DFT results

triclinic Ge$_{7}$Si$_{25}$ (space group P1), B incorporated on the Ge sublattice (B$_{\mathrm{Ge}}$), site 1a at 0.87 0.37 0.75
functional: r2SCAN with HSE06 band edges
(0/1−) defect level above the top of the valence band: 0.03 eV
(0/1−) defect level below the bottom of the conduction band: 1.03 eV

monoclinic SnFeBi$_{2}$O$_{6}$ (space group P2$_{1}$/c)
functional: r2SCAN+U
per-atom electron population of the occupied Bi(6s) states: 1.8
centre of gravity of the occupied Bi 6s states with respect to the top of the valence band: -9.03 eV
per-atom electron population of the occupied Bi(6p) states: 1.3
centre of gravity of the occupied Bi 6p states with respect to the top of the valence band: -4.59 eV
per-atom electron population of the occupied Fe(3d) states: 6.2
centre of gravity of the occupied Fe 3d states with respect to the top of the valence band: -3.32 eV

C15 NbCr2 (space group Fd-3m), at 4.5 GPa
functional: SCAN
D(E) averaged from about 0.2 eV below to about 0.2 eV above E$_{F}$: 1.036 states/eV per atom

orthorhombic VCu$_{2}$LiS$_{4}$ (space group P222), temperature: 300
functional: Boltzmann equation in PET-MAD, on a structure that the potential relaxed and DFT didn't
Tr(κ$_{L}$)/3 at room temperature (BTE, ML interatomic potential): 5.10 W m⁻¹ K⁻¹
phonon thermal conductivity in the direction of highest conductivity at room temperature from Boltzmann transport calculations with an ML potential: 7.83 W m⁻¹ K⁻¹
Boltzmann-transport lattice thermal conductivity κ$_{l}$ along the poorest-conducting direction at room temperature from a machine-learned force field: 1.53 W m⁻¹ K⁻¹
ratio of κ$_{L}$ along the most conductive direction to that along the least conductive at room temperature (Boltzmann transport, ML interatomic potential): 5.13
average isotopically pure lattice thermal conductivity at room temperature (BTE, machine-learning potential): 5.13 W m⁻¹ K⁻¹
average phonon broadening relative to mode frequency at room temperature from the BTE with a machine-learning force field: 2.83 %

rhombohedral CuNiCo$_{2}$ (space group R3m), (11-20) surface plane, 6.2 Å film
functional: DFT (PBEsol)
vacuum work function: 4.59 eV

tetragonal Cu$_{8}$Ru (space group I4/mmm), at 6 GPa
functional: r2SCAN meta-GGA
lowest optical phonon frequency at Γ (imaginary shown as negative): 149.5 cm^-1

hexagonal YTeH (space group P6$_{3}$/mmc)
functional: TASK
harmonic average of the effective mass of holes over crystal directions: 0.280 m_0

orthorhombic PbTl$_{2}$KCl$_{5}$ (space group Cmc2$_{1}$)
functional: r2SCAN+rVV10
centre of gravity of the occupied Pb 6s states with respect to the top of the valence band: -6.14 eV
per-atom electron population of the occupied Pb(6p) states: 1.3
per-atom electron population of the occupied Cl(3p) states: 5.5
centre of gravity of the occupied Cl 3p states with respect to the top of the valence band: -1.85 eV

rock-salt TiN (space group Fm-3m), -1% biaxial strain in the (111) plane
functional: DFT-LDA
V/N: 9.0 Å^3/atom
lab value: unstrained TiN (Fm-3m): volume 9.51 Å³/atom (diffraction)

tetragonal MnCaSb$_{2}$ (space group P4/nmm)
functional: r2SCAN+rVV10
N(E$_{F}$) with SOC: 0.16 per eV per atom

orthorhombic Au$_{3}$SF$_{2}$ (space group Immm)
functional: HSE06+D3(BJ)
remark: without LO-TO splitting
highest optical phonon frequency at Γ: 368 cm^-1

orthorhombic HZnOF (space group Pmn2$_{1}$)
functional: G0W0+BSE
ground-state direct-exciton binding energy: 0.723 eV
lowest bright exciton energy: 5.051 eV
n at 589 nm including e–h interaction: 1.644

tetragonal Pd$_{8}$BaAs$_{4}$ (space group I4/m)
functional: r2SCAN meta-GGA
Ba 5d projected DOS at the Fermi level (states/eV per Ba atom): 0.31
Pd 4d projected DOS at the Fermi level (states/eV per Pd atom): 0.31
As 4s projected DOS at the Fermi level (states/eV per As atom): 0.038
As 4p projected DOS at the Fermi level (states/eV per As atom): 0.48

amorphous aluminum-nitrogen (50 at.% Al and 50 at.% N), Cu interstitial (Cu$_{\mathrm{i}}$), mean over sites
functional: HSE06 hybrid DFT
remark: this method failed its lab check in oxides; a learned potential made the glass
(2+/1+) defect level above the top of the valence band: 0.44 eV
(2+/1+) defect level below the bottom of the conduction band: 3.08 eV
(1+/0) defect level above the top of the valence band: 2.96 eV
(1+/0) defect level below the bottom of the conduction band: 0.56 eV
(0/1−) defect level above the top of the valence band: 2.79 eV
(0/1−) defect level below the bottom of the conduction band: 0.73 eV

tetragonal SnSi$_{2}$ (space group I-4m2), +1% biaxial strain in the (001) plane
functional: PET-OMat-S (machine-learned potential)
strain energy: 1.682 meV atom⁻¹
average in-plane stress (σ$_{xx}$ + σ$_{yy}$)/2 (tensile > 0): 1.062 GPa

orthorhombic ZnAu$_{2}$La$_{3}$ (space group Cmmm)
functional: r2SCAN meta-GGA
calculated VBM–CBM gap: 0.00 eV

monoclinic Al$_{7}$BN$_{8}$ (space group Cm), P interstitial (P$_{\mathrm{i}}$)
functional: r2SCAN with HSE06 band edges
FWHM at room temperature of the luminescence from hole capture by a centre of charge 0: 0.75 eV

3C-SiC (space group F-43m), Al-vacancy pair (Al$_{\mathrm{Si}}$–v$_{\mathrm{Si}}$)
functional: HSE06 hybrid DFT
remark: Al_Si–v_Si(+1) can rearrange into a lower defect; Al_Si–v_Si can rearrange into a lower defect; Al_Si(0) may not be converged; v_Si(+1) can rearrange into a lower defect; v_Si can rearrange into a lower defect
pair binding energy (p-type limit, E$_{F}$ = E$_{v}$, positive if bound): 0.34 eV

a-Hf$_{0.69}$Ta$_{0.31}$O$_{x}$
functional: r2SCAN+rVV10
remark: a learned potential made the glass
electronic dielectric constant: 4.46
static dielectric constant ε$_{0}$: 20.8

monoclinic Al$_{3}$Hf$_{4}$Y$_{2}$N$_{3}$ (space group C2/c)
functional: r2SCAN meta-GGA
bulk resistivity times mean free path along the axis where the product is largest: 40.6 ×10⁻¹⁶ Ω m²
charge-current spin polarization P$_{j}$: 15 %

rhombohedral WBi$_{6}$O$_{12}$ (space group R-3), at 300 K
functional: r2SCAN+rVV10
a-axis lattice thermal conductivity: 1.8 W m⁻¹ K⁻¹
lattice thermal conductivity along [010]: 1.8 W m⁻¹ K⁻¹
lattice part of the thermal conductivity along c: 2.6 W m⁻¹ K⁻¹

crystalline Hf3Ta on amorphous Al2O3 with 7 O/nm² between them
functional: r2SCAN meta-GGA
remark: a learned potential made the glass
vacuum work function of the electrode cleaved from the insulator: 3.897 eV
work of separation W$_{sep}$ without relaxation: 2.208 J/m²

monoclinic C$_{7}$H$_{4}$N$_{4}$S (space group P2$_{1}$/c)
functional: r2SCAN+rVV10
per-atom electron population of the occupied C(2p) states: 2.6
centre of gravity of the occupied C 2p states with respect to the top of the valence band: -4.93 eV
per-atom electron population of the occupied H(1s) states: 0.6
centre of gravity of the occupied H 1s states with respect to the top of the valence band: -6.65 eV
per-atom electron population of the occupied N(2p) states: 3.2
centre of gravity of the occupied N 2p states with respect to the top of the valence band: -4.51 eV

cubic SnTi$_{3}$ (space group Pm-3m)
functional: PBEsol+SOC
lowest optical phonon frequency at Γ (imaginary shown as negative): 166.1 cm^-1

RuAl(110)/LaAlO$_{3}$(11−20)
functional: r2SCAN+rVV10 with HSE06 band edges
Schottky barrier Φ$_{n}$: 1.51 eV

hexagonal CuNi$_{6}$V (space group P-6m2)
functional: r2SCAN + SOC
m$_{orb}$(V) for M ∥ [120]: -0.006 μB

orthorhombic ZnLa$_{2}$S$_{4}$ (space group Pnma)
functional: r2SCAN+rVV10
calculated min. direct gap: 1.67 eV

KGaH4 (space group Pnma), Si on Ga's site, in equilibrium with the phases into which the crystal would decompose
functional: r2SCAN with HSE06 band edges
formation energy in the +1 charge state with the Fermi level at the valence band maximum: -3.26 eV
formation energy in the 0 charge state with the Fermi level at the valence band maximum: 1.39 eV
formation energy in the -1 charge state with the Fermi level at the valence band maximum: 5.83 eV

Ba3Ge6O9N4 (space group P3), holes
functional: HSE06 + SOC
remark: The holes are so heavy that they may hop rather than move in bands, which the calculation assumes
thermopower S with 1e+18 carriers/cm³ at 900 K: 806 μV/K
thermopower S with 1e+19 carriers/cm³ at 900 K: 607 μV/K
thermopower S with 1e+20 carriers/cm³ at 900 K: 409 μV/K
thermopower S with 1e+21 carriers/cm³ at 900 K: 205 μV/K

trigonal Hf$_{3}$Te$_{2}$Se$_{4}$ (space group P31m), temperature: 300, carriers: electrons, doping: 19
functional: phonons at Γ and the response to a field (r2SCAN+rVV10)
static relative permittivity supplied to AMSET: 34.0
effective polar optical phonon energy: 23 meV

tetragonal Ru$_{2}$ZrSi$_{2}$ (space group I4/mmm)
functional: HISS
B$_{0}$: 222 GPa

hexagonal PdThPH (space group P-6m2)
functional: HSE06 hybrid DFT
calculated band gap with SOC: 0.00 eV